| Crystal | Symmetry | System | Method | Theoretical lowest direct band-gap energy E_dir [eV] | experiment |
|---|---|---|---|---|---|
| ordered Ga0.5Al0.5Sb | P-4m2 | - | r2SCAN | 0.933 | - |
| calcite LuBO3 | - | - | HSE06@PBE | 7.409 | - |
| AlAs | F-43m | at the lattice parameters of AlP | HSE06@PBE | 3.793 | unstrained AlAs (F-43m): smallest direct gap = 3.13 eV (Γ point) |
| alpha-GeTe | - | - | LDA | 0.770 | - |
| OsAs2 | Pnnm | at the lattice parameters of FeAs2 | HSE06 | 1.791 | - |
| SnSiO4 | Cmmm | - | r2SCAN | 2.984 | - |
| BiSbSTe2 | - | isolated sheet, bilayer, 0° twist, Te atop Sb | HSE06@PBE | 0.974 | - |
| antifluorite Na2S | Fm-3m | pressure: 8 GPa | B3LYP | 4.734 | - |
| Li3Sb | Fm-3m | +1.6% uniaxial strain along [110] | PBE | 2.358 | Li3Sb (Fm-3m): smallest direct gap = 3.1 eV (film, optical) |
| Sc2InN3 | P-3m1 | - | GW (G₀W₀@PBEsol) | 3.131 | - |
| B2AsSb | P-4m2 | -2.25% biaxial strain in the (001) plane | PBE0 | 2.296 | - |
| (111) SrH2 surface | Fm-3m | 16.9 Å thick layer | PBE | 2.790 | - |
| zincblende InP | F-43m | - | GW (G₀W₀@LDA) | 1.236 | band gap = 1.3 eV (300 K) |
| vacancy-ordered double perovskite Rb2SnCl6 | Fm-3m | - | LDA | 2.285 | optical gap = 4.42 eV (powder, diffuse reflectance) |
| InBN2 | P-4m2 | +0.5% isotropic strain within the (001) plane | GW (G₀W₀@PBEsol) | 1.647 | - |